DFT results

formula, symmetry, functional, lowest Ce³⁺ 4f–5d absorption energy [eV], "Eem(Ce³⁺, 5d → 4f) [eV]"
Ca3Gd9Al13Si7O44N4, "C2, monoclinic", "PBEsol ΔSCF, scaled to measurement", 2.02, 1.67
Gd7ScSi6O24, "R3, rhombohedral", "r²SCAN+U ΔSCF, scaled to measurement", 3.75, 2.92